Calculated properties

compound  symmetry  system  lab value  method  result
CdIn2GeAs4  I-42m  Y on Cd's site  -  HSE06  trap level Et − Ev (+1/0) 0.47 eV; trap depth Ec − Et (+1/0) 0.00 eV
Sr2Te3O8  C2/c  -  -  r²SCAN  αe 5.60; mean LO phonon frequency ωLO 41 meV
LaLu3N2Se2F2  Cm, No. 8  (010) biaxial strain, ε∥ = +1%, ε⊥ = 0  -  r²SCAN  lowest zone-center optical phonon frequency (negative if imaginary) 64.49 cm⁻¹; average high-frequency dielectric constant 5.479; orientationally averaged refractive index in the long-wavelength limit 2.341
NbNi2B4  Immm, No. 71  -  -  r²SCAN  density of states at the Fermi energy 0.39 per eV per atom
TiAgSn  P6_3/mmc, No. 194  -  -  r²SCAN  bare intraband plasma frequency ħω_p 2.04 eV; energy of the lowest plasmon mode 13.79 eV; total solar absorptance of an opaque surface 47 %; VLT (10 nm film) 27 %; mean ε2 over 800–2500 nm (interband only, no Drude term) 34
Ag2Fe2ZrO5  P-1  -  -  r²SCAN+U  maximum local magnetic moment 3.93 μB; magnetisation μ0M 0.03 T; absolute DOS spin polarization at EF 0.00 %; energy by which FM order is favored over the best competing order -165 meV per magnetic atom
(101) Ti4IrRh surface  P4/mmm, No. 123  thickness t = 8.7 Å  -  r²SCAN+SOC  surface formation energy 2.5 J m⁻²
InAsSe3  Cmc2_1, No. 36  substitutional N impurity at the Se site (N_Se), Wyckoff site 4a, x = 0, y = 0.42, z = 0.32  -  HSE06  trap level Et − Ev (0/-1) 0.01 eV; trap depth Ec − Et (0/-1) 1.21 eV
C5H13ClN2O  P2_1, No. 4  -  -  r²SCAN+rVV10  occupation n_2p per C atom 2.8; occupied C 2p band center relative to the valence band maximum -4.06 eV; occupation n_1s per H atom 0.6; occupied H 1s band center relative to the valence band maximum -5.14 eV; occupation n_2p per O atom 4.7; occupied O 2p band center relative to the valence band maximum -2.30 eV
Zr6MoAu  I4/mmm, No. 139  -  -  r²SCAN  L* (CIELAB colour) 82; a* value 0.00; CIELAB b* 2; CIELAB chroma 2
ordered Rb0.75Li0.25O2  I4/mmm, No. 139  -  -  r²SCAN  heat of formation -0.9 eV/atom
Ca2La2Pt3  R-3m, No. 166  -  -  r²SCAN  L* (CIELAB colour) 68; a* value 2; CIELAB b* -5; CIELAB chroma 6
(010) orthorhombic cobalt diselenide surface  -  outermost layer Se, subsurface Co  -  r²SCAN  local moment on the cobalt atoms nearest the surface 1.19 μB
Sn3ZnO4  Amm2, No. 38  biaxially strained by -2% in the (001) plane  -  r²SCAN0  calculated Eg (direct) 3.662 eV
CsMn2P2  I4/mmm, No. 139  -  -  r²SCAN  Re εr at 633 nm wavelength 5.1; optical dielectric constant (imaginary part, 633 nm) 12
InSb (indium antimonide)  -  Sb self-interstitial (Sb_i), optimal growth conditions for forming the defect  -  r²SCAN+rVV10 with HSE06 band edges  formation energy with the Fermi level at midgap 2.65 eV
NH4Li2Be2F7  Pnma, No. 62  -  -  r²SCAN+SOC  VB spin splitting 0.00 meV; valence-band spin-splitting constant 0.00 eV Å; magnitude of the conduction-band spin splitting 0.00 meV; CB spin-splitting coefficient α 0.00 eV Å
Mn2Pt9Ga  P4/mmm, No. 123  -  -  r²SCAN  average Bader charge of Mn 1.13 e; average Bader charge of Pt -0.36 e; average Bader charge of Ga 1.00 e
HfRh3/AlP(001) Schottky contact  -  -  -  r²SCAN  interfacial energy γ 0.20 J m⁻²
Mg3O2Se  Cc, No. 9  -  -  PBEsol  total (electronic + ionic) dielectric constant 9
orthorhombic calcium ferrate(IV)  -  (010)-oriented surface  -  r²SCAN  surface formation energy 1.0 J m⁻²
Nd4Mg3Co2  P2/m  -  -  r²SCAN  second-order elastic constant C44 32.4 GPa; second-order elastic constant C55 27.5 GPa; second-order elastic constant C66 25.9 GPa; second-order elastic constant C15 3.5 GPa; second-order elastic constant C25 2.3 GPa; second-order elastic constant C35 -0.7 GPa
LuRu2  P63/mmc  -  -  r²SCAN  slope of ln(magnetic moment) vs. ln(volume) 18.5; bulk modulus 190 GPa
YCo4Ge  Cmmm  -  -  r²SCAN  orbital-resolved DOS at EF for Y 4d (eV⁻¹ per Y atom) 0.36; orbital-resolved DOS at EF for Co 3d (eV⁻¹ per Co atom) 0.60; orbital-resolved DOS at EF for Ge 4s (eV⁻¹ per Ge atom) 0.024; orbital-resolved DOS at EF for Ge 4p (eV⁻¹ per Ge atom) 0.25
ordered Mg0.5Zn0.5S  P-4m2, No. 115  -  -  r²SCAN  modulus of elasticity in shear 26.5 GPa; Young's modulus E 70.5 GPa; Poisson coefficient 0.33; density 3.03 g cm⁻³; bulk modulus 68.3 GPa; A^U 1.0
ScZr2Ga9  P4/mmm, No. 123  -  -  r²SCAN  electric field gradient (EFG) Vzz at scandium nuclei 0.54 ×10²¹ V/m²; η of the EFG at Sc 0.00; modulus of the scandium nuclear quadrupole coupling e²Qq/h 2.85 MHz; highest NQR transition frequency for Sc 0.610 MHz; electric field gradient (EFG) Vzz at zirconium nuclei -0.22 ×10²¹ V/m²; η of the EFG at Zr 0.00
Hf4RuZn3  P4/mmm  99Ru Mössbauer spectrum  -  r²SCAN  δIS (Ru, rel. to Ru metal) -0.02 mm/s; quadrupole coupling eQV_zz at the Ru site -0.26 mm/s; electric field gradient (EFG) Vzz at ruthenium nuclei -3.32 ×10²¹ V/m²; η of the EFG at Ru 0.00
La4GeTe3  I4/mmm, No. 139  -  -  r²SCAN+rVV10  density of states at the Fermi energy 0.44 per eV per atom
PtSi (platinum silicide)  Pm-3m, No. 221  -  PtSi (Pnma): volume = 14.79 Å³/atom (diffraction)  rev-vdW-DF2  mean atomic volume 15 A^3/atom
Mg2Ga2Se5  P-3m1, No. 164  -  -  rev-vdW-DF2  net magnetization 0.0 Bohr magnetons per atom
C10H10FeN12O2  P2_1/c, No. 14  -  -  r²SCAN+rVV10 shifted to the HSE06 gap  refractive index (589 nm, 49° from c) 1.59; index of refraction at 30° to the a-axis for a wavelength of 589 nm 2.15; refractive index nb at 589 nm 2.27
ordered W0.5Mo0.5S1.25Te0.75  P3m1, No. 156  -  -  HSE06  calculated largest energy gap near the Fermi level 0.261 eV; calculated energy separation between the highest filled and lowest empty states 0.261 eV